Simulation summary

FeIr$_2$Pt (I-4m2, no. 119) by PBEsol+DMFT -> long-time d-shell moment in the paramagnet (maximum over sites) 2.200 μB, largest unscreened (instantaneous) d-shell local moment 2.609 μB
Sr$_3$GaN$_3$ (P6$_3$/m, no. 176), p-type carriers by r2SCAN with spin–orbit coupling (remark: The undoped crystal's own electrons and holes change the coefficient by 10 μV/K or more up to 10¹⁹ per cm³ at 900 K, and the second set's often at heavier doping and lower temperature too. Those values, of which some even have their sign reversed, hang on the gap, and on giving electrons and holes the same relaxation time. r2SCAN usually makes a gap too narrow. HSE06 gives these bands a gap of 1.43 eV) -> maximum S²σ/τ at 300 K 23 ×10¹⁰ W/(m K² s), maximum S²σ/τ at 600 K 38 ×10¹⁰ W/(m K² s), maximum S²σ/τ at 900 K 48 ×10¹⁰ W/(m K² s)
W$_3$MoS$_8$ (P-6m2, no. 187) by r2SCAN with spin–orbit coupling (remark: The undoped crystal's own electrons and holes change the coefficient by 10 μV/K or more up to 10¹⁸ per cm³ at 900 K, and the second set's often at heavier doping and lower temperature too. Those values hang on the gap, and on giving electrons and holes the same relaxation time. r2SCAN usually makes a gap too narrow) -> intrinsic a-axis conductivity per unit relaxation time (σ$_a$/τ) at T = 600 K 0.00078 ×10¹⁸ per Ω m s, intrinsic a-axis conductivity per unit relaxation time (σ$_a$/τ) at T = 900 K 0.029 ×10¹⁸ per Ω m s
CaIn (Pm-3m, no. 221) by HSE06 hybrid DFT -> DOS near E$_F$ (about ±0.2 eV) 0.370 states/eV per atom, average electron speed at the Fermi level 11.43 10⁵ m/s, isotropic shear modulus μ (Hill approximation) 23.60 GPa, polycrystalline Young's modulus (Hill) 57.92 GPa, elastic constant C$_{11}$ 50.22 GPa, elastic constant C$_{12}$ 27.93 GPa
BaSrMg2 (Fm-3m) by r2SCAN meta-GGA -> free-carrier plasma frequency 3.35 eV, rms Fermi velocity ⟨v_F²⟩^(1/2) 4.48 ×10⁵ m/s, ρ$_0$ × λ 21.0 ×10⁻¹⁶ Ω m²
La2Pt4Ga3Bi (P-4m2) by r2SCAN meta-GGA -> crystal density 11.8 g/cm3
VCr$_2$PtN (P4/mmm, no. 123) by r2SCAN meta-GGA -> largest spin magnetic moment in an atom-centered sphere 2.17 μB, mean spin-splitting energy over the uppermost 1 eV of the occupied bands 0.181 eV, average spin splitting within 1 eV above the conduction band minimum 0.20 eV, maximum current spin polarization 17 %, energy of the most stable non-altermagnetic spin configuration with respect to the most stable altermagnetic one 68 meV per magnetic atom
LaMn3Cr4O12 (Im-3) by HSE06 hybrid DFT -> theoretical band-gap energy 3.4 eV
Lu$_2$ZrS$_5$ (Pnma, no. 62) by vdW-DF-cx -> average volume per atom 19 Å^3/atom
KTaO$_2$F (P3$_1$21, no. 152) by r2SCAN meta-GGA -> difference in reflectivity between polarization directions at a wavelength of 633 nm 30 points, avg. imaginary dielectric constant from band-to-band transitions (800–2500 nm) 6.6, mean absorption cross section per unit volume of a small sphere in water at wavelengths from 700 to 1350 nm 32.5 μm² per μm³, mean absorption cross section per unit volume of a small sphere in water at wavelengths from 400 to 700 nm 34.4 μm² per μm³
zirconium disulphide (R-3m, no. 166), point defect V$_{Zr}$ by r2SCAN+rVV10 with HSE06 band edges (remark: further charges may be stable) -> zero-phonon transition energy for hole capture by the q = -2 defect 0.82 eV
Rh$_3$In$_5$SiTe (Fmm2, no. 42) by DFT (PBEsol) -> crystal density 8.84 g/cm3, signed distance to the hull of all other phases (positive above) 70 meV atom⁻¹, electronic DOS g(E$_F$) 0.24 per eV per atom
BaMg$_3$ (Fm-3m, no. 225) by r2SCAN meta-GGA -> interband imaginary permittivity ε″ at 3 eV 8.3, interband imaginary permittivity ε″ at 5 eV 2.3
NaCaP (F-43m, no. 216) by r2SCAN meta-GGA -> median photon energy of the optical transitions 4.556 eV
Er$_3$InN (Pm-3m, no. 221) by r2SCAN meta-GGA -> real part of the dielectric function at 633 nm 8.1, imaginary dielectric function ε$_2$(633 nm) 27
yttrium scandium aluminium garnet (Ia-3d, no. 230) by HSE06 hybrid DFT -> average volume per atom 12 Å^3/atom; vs experiment: volume 11.55 Å³/atom (diffraction)